According to PET-OMAD-S+D3(BJ) (machine-learned potential), C7H9NO2S in P1 (pressurized to 2 GPa) has a volume of 8.3 Å³/atom. Measurements on C7H9NO2S (P1) at ambient pressure find a volume of 10.14 Å³/atom (295 K, diffraction).

According to r²SCAN, PbHfS3 in Pnma has a volume of 24.3 Å³/atom. In the lab, it shows a volume of 23.40 Å³/atom (diffraction).